{"formula": "Sr2CaAu4Ga3", "sg": "P-4m2", "xc": "r²SCAN", "states at Fermi level with spin-orbit coupling [per eV per atom]": 0.49}
{"formula": "CsYbAlSe3", "sg": "#63", "xc": "r2SCAN+rVV10", "mean Bader charge (Cs) [e]": 0.81, "mean Bader charge (Yb) [e]": 1.51, "mean Bader charge (Al) [e]": 2.16, "mean Bader charge (Se) [e]": -1.49}
{"formula": "KCuScF6", "sg": "C2", "xc": "r2SCAN+U", "field gradient Vzz (K) [×10²¹ V/m²]": -1.04, "field gradient's asymmetry (K)": 0.36, "quadrupole coupling size (K) [MHz]": 1.52, "highest NQR line (K) [MHz]": 0.776, "field gradient Vzz (Cu) [×10²¹ V/m²]": -25.6, "field gradient's asymmetry (Cu)": 0.05}
{"formula": "La2IrSn", "sg": "#63", "xc": "r²SCAN", "computed band gap [eV]": 0.00}
{"formula": "BaCrC", "sg": "#129", "xc": "r2SCAN+rVV10", "quadrupole coupling size (Cr) [MHz]": 32.7, "highest NQR line (Cr) [MHz]": 16.4, "field gradient Vzz (C) [×10²¹ V/m²]": 2.16, "field gradient's asymmetry (C)": 0.00}
{"formula": "C6H14O5", "sg": "C2", "case": "at 3 GPa", "xc": "r2SCAN+D3(BJ)", "remark": "doubtful", "electron effective mass [electron masses]": 3.23}
{"formula": "junction between AlP1−xSbx (x = 0.375) and In0.125Ga0.875As0.6875Sb0.3125, coherently strained to (001)-oriented In0.25Al0.75As", "xc": "HSE06+SOC", "electron barrier from the first layer into the second [eV]": -0.091, "hole barrier from the first layer into the second [eV]": -0.563, "computed first layer's gap [eV]": 1.354, "computed second layer's gap [eV]": 0.700}
{"formula": "Ta8Ni3Pt", "sg": "Ibam", "xc": "PET-OMat-S (machine-learned potential)", "bulk modulus [GPa]": 212}
{"formula": "CdAl4S7", "sg": "#31", "xc": "HSE", "computed band gap [eV]": 3.81}
{"formula": "AgBSe2", "sg": "#15", "xc": "r²SCAN", "electron mass (at 7° from c) [m_e]": 0.28, "electron mass (at 7° from the normal to the bc plane) [m_e]": 0.67, "electron mass (along b) [m_e]": 0.75}
{"formula": "Al2SiTe", "sg": "#122", "xc": "GGA-PBEsol", "remark": "doubtful", "electron effective mass [electron masses]": 0.33}
{"formula": "tantalum(V) fluoride (TaF5)", "sg": "#62", "xc": "r2SCAN+SOC", "valence spin splitting [meV]": 0.00, "valence spin splitting coefficient α [eV Å]": 0.00, "conduction spin splitting [meV]": 0.00, "conduction spin splitting coefficient α [eV Å]": 0.00}
{"formula": "brownmillerite-type Sr2Fe2O5", "sg": "#46", "xc": "r2SCAN+U", "remark": "without LO-TO splitting", "highest zone-center phonon [cm⁻¹]": 696, "measured": "highest zone-centre phonon = 660 cm⁻¹ (Raman)"}
{"formula": "Pt in place of Ni at the interface of NiSi2(111) on Si(111), type A", "case": "1.95×10¹⁴ per cm²", "xc": "HSE", "remark": "an idealized interface; the same calculation in r2SCAN failed its lab check", "electron barrier [eV]": 0.71, "hole barrier [eV]": 0.44}
{"formula": "Ge7Si25(010) surface", "sg": "#1", "case": "Ge2Si6 termination above Ge2Si6 and GeSi7, from the bulk band edges", "xc": "HSE", "surface electron affinity [eV]": 4.11}
{"formula": "AlICl6", "sg": "P21", "case": "Br substituting for I, 1 in 6", "xc": "PBEsol+D3", "remark": "doubtful: it includes the strain energy of another functional's geometry", "substitution energy [eV]": 0.91}
{"formula": "Na2N2O3·H2O", "sg": "#57", "xc": "r²SCAN", "r2SCAN gap without the coupling [eV]": 3.36}
{"formula": "silver bichromate (Ag2Cr2O7)", "sg": "#2", "xc": "HSE", "computed least direct gap [eV]": 2.55, "computed band gap with spin-orbit coupling [eV]": 2.47}
{"formula": "BaMg2AuIn", "sg": "#107", "xc": "r²SCAN", "absorption of a small sphere in water (400 to 700 nm) [μm²/μm³]": 28, "absorption of a small sphere in water (700 to 1350 nm) [μm²/μm³]": 6.2}
{"formula": "Ta3VMn2", "sg": "#123", "xc": "r²SCAN", "magnetic moment [μB per atom]": 0.00}
{"formula": "Ag2FeGaO4", "sg": "P-3m1", "xc": "r2SCAN+U", "bulk over shear modulus": 3.49, "longitudinal sound speed [km/s]": 5.56, "transverse sound speed [km/s]": 2.53, "mean sound speed [km/s]": 2.85, "Debye temperature [K]": 369, "minimum lattice thermal conductivity [W/(m K)]": 1.1}
{"formula": "LiCrSb4O8", "sg": "#117", "case": "gap: HSE06, wavelength: 193, period: 100, width: 30, height: 150", "xc": "r2SCAN with the gap of HSE06, with independent particles", "film's refractive index n at 193 nm": 2.41, "film's extinction coefficient k at 193 nm": 1.13}
{"formula": "CaRhIrSn2", "sg": "P4/nmm", "xc": "GGA-PBEsol", "computed band gap [eV]": 0.00}
{"formula": "CsK2AsO4", "sg": "#121", "xc": "r²SCAN", "volume [Å³ per atom]": 20.2}
{"formula": "Ba3AgO", "sg": "#12", "xc": "r2SCAN+rVV10", "colour CIELAB (L*)": 67, "colour CIELAB (a*)": 13, "colour CIELAB (b*)": 8, "colour CIELAB (C*)": 15}
{"formula": "Zn3BeTe4", "sg": "I-42m", "xc": "r2SCAN+rVV10 and r2SCAN", "largest shear thickness coupling k2 [%]": 0.2, "largest clamped film e31f [C/m²]": 0.08, "largest harvesting figure [GPa]": 0.08}
{"formula": "RbBS2", "sg": "R-3c", "xc": "r2SCAN+rVV10 shifted to the HSE06 gap", "refractive index at long wavelengths": 1.90, "electronic permittivity": 3.63, "refractive index at 589 nm": 1.97, "birefringence at long wavelengths": 0.326, "birefringence at 589 nm": 0.380, "Abbe number": 18}
{"formula": "Y4Ag2In5", "sg": "#10", "xc": "r²SCAN", "width of hyperbolic range [eV]": 0.00, "mean interband ε2 from 800 to 2500 nm": 34}
{"formula": "Sc3As2Se", "sg": "#12", "case": "C2/m configuration", "xc": "MACE-MPA-0 (machine-learned potential)", "transverse speed of sound in a polycrystal [km/s]": 3.399, "elastic Debye temperature [K]": 407.8}
{"formula": "RhIrZnIn", "sg": "#216", "xc": "r²SCAN", "absorption of a small sphere in water (400 to 700 nm) [μm²/μm³]": 18, "absorption of a small sphere in water (700 to 1350 nm) [μm²/μm³]": 7.2}
{"formula": "PNO", "sg": "#9", "case": "+3% biaxial (001) strain at constant perpendicular cell length", "xc": "HSE06+BSE", "binding energy of the lowest direct exciton [eV]": 1.487, "energy of the lowest bright exciton [eV]": 5.812, "refractive index at 589 nm with excitons": 1.836}
{"formula": "KCmSe2", "sg": "R-3m", "xc": "r2SCAN+rVV10", "field gradient Vzz (K) [×10²¹ V/m²]": -1.23, "field gradient's asymmetry (K)": 0.00, "quadrupole coupling size (K) [MHz]": 1.80, "highest NQR line (K) [MHz]": 0.898, "field gradient Vzz (Se) [×10²¹ V/m²]": -0.06, "field gradient's asymmetry (Se)": 0.41}